Computed values

We ran GFN1-xTB (tight binding) on B2NP (P-4m2) and found that its lowest optical phonon at the zone centre (negative if imaginary) is 387.7 cm⁻¹.

When ZrHSe (P-6m2) is calculated with r2SCAN+rVV10, from the optical spectrum, the plasma energy of the free electrons is 5.77 eV.

We ran GGA-PBE on NbAs (I41md) (on the lattice of NbP) and found that its bulk modulus is 250 GPa. Experimentally, NbAs (tetragonal, I41md) has a bulk modulus of 180 GPa (high-pressure XRD).

We ran CHGNet 0.3.0 (machine-learned potential) on rock-salt scandium nitride (Fm-3m) (-1.2% biaxial strain in the (001) plane) and found that its energy relative to the unstrained cell is 2.744 meV/atom and its mean in-plane stress, positive in tension is -2.988 GPa.

We ran r²SCAN on a BaNiSn(101) slab (Pnma) (no spin) and found that its surface energy is 0.42 J/m².

We ran GGA-PBE on B_C in Si2CGe (Pmn21) (25% B) and found that its density of states within about 0.4 eV of the Fermi level is 0.089 states/eV per atom.

We ran GW (G0W0 from PBE) on wurtzite Si0.5Ge0.5 (-0.8% biaxial strain in the (0001) plane) and found that its calculated smallest direct gap is 1.240 eV.

When Cs12Cr5O16F7 (R3) is calculated with r2SCAN+U, the density is 3.96 g/cm³ and the energy above competing phases is 39 meV/atom.

When Mo4SSe3Te4 (Pm) is calculated with r2SCAN+rVV10 (remark: doubtful), the electron effective mass is 0.70 electron masses.

We ran r²SCAN on Hf5Re2 (P63/mmc) and found that its formation energy is -0.09 eV per atom.

When Tl2CuRhBr6 (Fm-3m) is calculated with r2SCAN+rVV10, the volume is 26.2 Å³ per atom.

We ran r²SCAN on the (001) surface of LaCuC (C2/m) and found that its surface energy is 1.10 J/m².

We ran GGA-PBEsol on defect chalcopyrite zinc thiogallate and found that its hole mass (harmonic mean over directions) is 0.435 m_e, its shear modulus (Hill average) is 30.56 GPa, its Young's modulus (Hill average) is 75.73 GPa, its elastic constant C11 is 70.99 GPa and its elastic constant C12 is 33.79 GPa.

When Ruddlesden-Popper Sr3Co2O7 is calculated with r²SCAN (remark: the magnetic order is undecided), the largest atomic moment is 1.86 μB, the magnetisation is 0.00 T, the size of the spin polarisation at Fermi level is 0.0 % and the lead of parallel spins over the best other order is -1 meV per magnetic atom.

When rock-salt SrS (Fm-3m) (at 2 GPa) is calculated with GGA-PBEsol, the calculated band gap is 2.19 eV. In the lab, SrS (Fm-3m) at ambient pressure shows a band gap of 4.1 eV (298 K).

When Sr2Pd2In (C2/c) is calculated with r2SCAN+rVV10, the volume is 25.2 Å³ per atom. When Sr2Pd2In (C2/c) is measured, the volume is 25.54 Å³/atom (diffraction).

When YMnBr (P-3m1) (double counting: following, kelvin: 600) is calculated with PBEsol+DMFT at 600 K, paramagnetic, the paramagnet's gap by DMFT is 0.0 eV, the mass enhancement by DMFT is 1.4, the electronic heat capacity coefficient γ by DMFT, per formula unit is 4.8 mJ/(mol K²), the paramagnet's largest lasting local moment along one axis by DMFT is 0.4 μB and the largest instantaneous local moment along one axis by DMFT is 2.16 μB.

When a nanosheet of InSe (indium monoselenide) (R3m) (1 layer) is calculated with MACE-MPA-0+D3(BJ) (machine-learned potential), the cleavage energy is 0.28 J/m².

We ran GGA-PBEsol on huntite-type LaFe3B4O12 (remark: not the ground state; doubtful) and found that its hole mass (harmonic mean over directions) is 2.989 m_e.

When half-Heusler ZrCoBi is calculated with r2SCAN+rVV10, averaged at 300 K, the mean hole mass is 1.26 mₑ.

We ran PET-OMAD-S (machine-learned potential) on chalcopyrite zinc germanium arsenide and found that its bulk modulus is 65 GPa.

We ran r²SCAN on Zn2In(BO3)Cl2 (R32) and found that its density is 3.29 g/cm³, its energy above competing phases is 5 meV/atom and its cohesive energy is 4.25 eV/atom.

When Ru2RhNi (P3m1) is calculated with MACE-MPA-0 (machine-learned potential), the elastic constant C44 is 108.7 GPa, the Poisson's ratio (Hill average) is 0.279, the longitudinal speed of sound in a polycrystal is 6.278 km/s, the transverse speed of sound in a polycrystal is 3.474 km/s and the elastic Debye temperature is 486.2 K.

We ran r²SCAN on CeAgSb2 (P4/nmm) and found that its density is 7.83 g/cm³, its energy above competing phases is -74 meV/atom and its cohesive energy is 3.77 eV/atom.

We ran GGA-PBEsol on Nb9C8 (P-31m) and found that its volume is 11.6 Å³ per atom.

When KPtAg (P4/mmm) is calculated with r²SCAN, the density is 5.54 g/cm³, the energy above competing phases is 773 meV/atom, the cohesive energy is 2.53 eV/atom and the states at Fermi level is 0.98 per eV per atom.

When the (0001) surface of α-Ga2O3 (R-3c) (6.8 Å film) is calculated with GGA-PBE, the surface electron affinity is 4.18 eV. As measured, Ga2O3 (C2/m) has a surface electron affinity of 4 eV.

We ran GGA-PBEsol on HfRh3 (Pm-3m) and found that its volume is 14.8 Å³ per atom. Experiment gives it a volume of 14.96 Å³/atom (diffraction).

When Ti3Se3S (P63/m) is calculated with r²SCAN, the formation energy is -1.47 eV per atom.

We ran LDA on Zn2SSe (P-4m2) (+3% biaxial strain in the (001) plane) and found that its calculated smallest direct gap is 1.266 eV.

We ran r²SCAN on BaAuGa (Pnma) and found that its volume is 25.9 Å³ per atom.

When SiHCl (Pnma) is calculated with the Bethe-Salpeter equation (on r2SCAN's bands), the binding energy of the lowest singlet exciton by the Bethe-Salpeter equation is 1.115 eV, the height of the first bright exciton above the lowest singlet is 2 meV, the total oscillator strength of the first bright exciton is 2.37 per nm³, the best-polarised oscillator strength of the first bright exciton is 7.1 per nm³ and the height of the lowest singlet exciton above the lowest triplet is 268.9 meV.